Simulation summary

## ReTiB$_{2}$ (space group Amm2, #38)
GGA-PBEsol results
volume: 9.8 Å³ per atom

## C$_{26}$H$_{36}$MnN$_{2}$O$_{14}$ (space group P-1, #2)
r2SCAN+rVV10 results
volume: 8.7 Å³ per atom

## Hf$_{2}$CrMn$_{3}$ (space group R-3m, #166), biaxial ε$_{∥}$ = -1.2%, (10-10) plane
GGA-PBEsol results
volume: 13.7 Å³ per atom

## In$_{4}$As (space group P-3m1, #164)
TM results
volume: 23.9 Å³ per atom

## TiSiSb (space group P4/nmm, #129)
r²SCAN results
volume: 17.9 Å³ per atom

## Ca$_{2}$TeS (space group P6$_{3}$/mmc, #194)
r2SCAN+rVV10 results
volume: 27.2 Å³ per atom

## InAlSeS (space group Pnma, #62)
r2SCAN+rVV10 results
volume: 25.1 Å³ per atom

## Y4ZnInAl2 (space group R-3m)
r²SCAN results
volume: 24.1 Å³ per atom

## CsAcMo2O8 (space group P-3m1)
r²SCAN results
volume: 23.6 Å³ per atom

## Mg(SH)Cl (space group P6$_{3}$mc, #186)
r2SCAN+rVV10 results
volume: 18.5 Å³ per atom

## Fe$_{2}$PdAg (space group P4/nmm, #129)
r²SCAN results
volume: 14.1 Å³ per atom

## MgSiO$_{3}$ (magnesium metasilicate) (space group Pna2$_{1}$, #33)
r²SCAN results
volume: 10.5 Å³ per atom
experimental value: MgSiO3 (Pbca): volume 10.41 Å³/atom (diffraction)

## MgCdZn2S4 (space group I-42m)
PET-OMAD-S (machine-learned potential) results
volume: 21.3 Å³ per atom

## Sn$_{6}$Si$_{3}$Ge (space group R3m, #160), +0.5% uniaxial deformation along [11-20]
GGA-PBEsol results
volume: 28.9 Å³ per atom

## Y$_{2}$Se$_{2}$S (space group Cmcm, #63)
r²SCAN results
volume: 24.7 Å³ per atom

## Ba$_{3}$Sn$_{3}$N$_{4}$ (space group C2, #5), NSP calculation
r²SCAN results
volume: 24.1 Å³ per atom

## SnSiO$_{4}$ (space group I-4, #82), -1.2% uniaxial deformation along [100]
N12 results
volume: 18.5 Å³ per atom

## Na$_{3}$Ce$_{2}$TiSe$_{6}$ (space group C2/m, #12)
r2SCAN+rVV10 results
volume: 25.4 Å³ per atom

## YAsSe (space group Pnma, #62)
r²SCAN results
volume: 22.5 Å³ per atom

## SmRuGe (space group P4/nmm, #129)
r²SCAN results
volume: 20.6 Å³ per atom
experimental value: SmRuGe (Pnma): volume 19.11 Å³/atom (diffraction)

## face-centered cubic platinum
HSEsol results
volume: 14.9 Å³ per atom
experimental value: volume 15.08 Å³/atom (diffraction)

## Cs$_{3}$LaLu$_{2}$S$_{6}$ (space group Cm, #8)
r²SCAN results
volume: 29.5 Å³ per atom

## Ba$_{3}$CaTa$_{4}$Ir$_{4}$ (space group I4mm, #107), +2.4% uniaxial deformation along [100]
r²SCAN results
volume: 26.8 Å³ per atom

## Ti4CuGe3 (space group I4/mcm)
r²SCAN results
volume: 15.2 Å³ per atom

## Mg$_{2}$ZnHgSe$_{4}$ (space group Cm, #8), +1% uniaxial deformation along [100]
GGA-PBEsol results
volume: 25.9 Å³ per atom

## HfAgCu (space group I4mm, #107)
HSE results
volume: 16.9 Å³ per atom

## Rh2PtGeBi2 (space group P63/mmc)
r2SCAN+rVV10 results
volume: 19.7 Å³ per atom

## AgIn7 (space group Fm-3m)
r²SCAN results
volume: 25.0 Å³ per atom

## BiGe$_{4}$Te$_{5}$ (space group Immm, #71)
r2SCAN+rVV10 results
volume: 27.5 Å³ per atom

## ScNb$_{2}$Mg (space group P4/mmm, #123)
HSE results
volume: 19.5 Å³ per atom

## Sc6Sn2As (space group P-62m)
r²SCAN results
volume: 22.4 Å³ per atom

## Cd$_{2}$SeTe (space group P-4m2, #115)
CHGNet 0.3.0+D3(BJ) (machine-learned potential) results
volume: 31.6 Å³ per atom